LuMnO3 [P63cm]
functional: hybrid DFT (HSE06)
calculated E_gap: 2.64 eV
experiment: band gap = 1.1 eV (single crystal, onset of optical conductivity)

GeNaS₇Sm₃ [P6₃]
functional: DFT (r2SCAN)
remark: 4f levels left out
calculated E_gap: 2.45 eV

Au₂O₃Si [Cmcm]
functional: hybrid DFT (HSE06)
calculated E_gap: 1.86 eV

Cl₄F₂K₂Pb [C2/m]
functional: hybrid DFT (HSE06)
calculated E_gap: 3.00 eV

Al(SeH)Se [Pm]
functional: hybrid DFT (HSE06)
calculated E_gap: 3.99 eV

ordered CdI₀.₅Cl₁.₅ [Cm]
functional: r2SCAN+rVV10
calculated E_gap: 2.77 eV

AgCu₂Pt [P2/m], (1,1) superlattice
functional: mBEEF
calculated E_gap: 0.00 eV

CaLa2B10O19 [C2]
functional: GW (G0W0@r2SCAN)
calculated E_gap: 9.13 eV
experiment: band gap = 8.3 eV

Li₂Nb₆O₃₀Ti₇ [P3], under uniaxial strain of -3% in the [11̄00] direction
functional: hybrid DFT (HSE06)
calculated E_gap: 4.04 eV

K3Pa2UN6 [C2/m]
functional: DFT (r2SCAN)
calculated E_gap: 1.22 eV

chalcopyrite magnesium silicon arsenide
functional: HSE06+D3
calculated E_gap: 1.68 eV
experiment: optical gap = 1.83 eV (at an unstated temperature)

Mg₂OSc₆ [Fm3̄m]
functional: mBEEF
calculated E_gap: 0.00 eV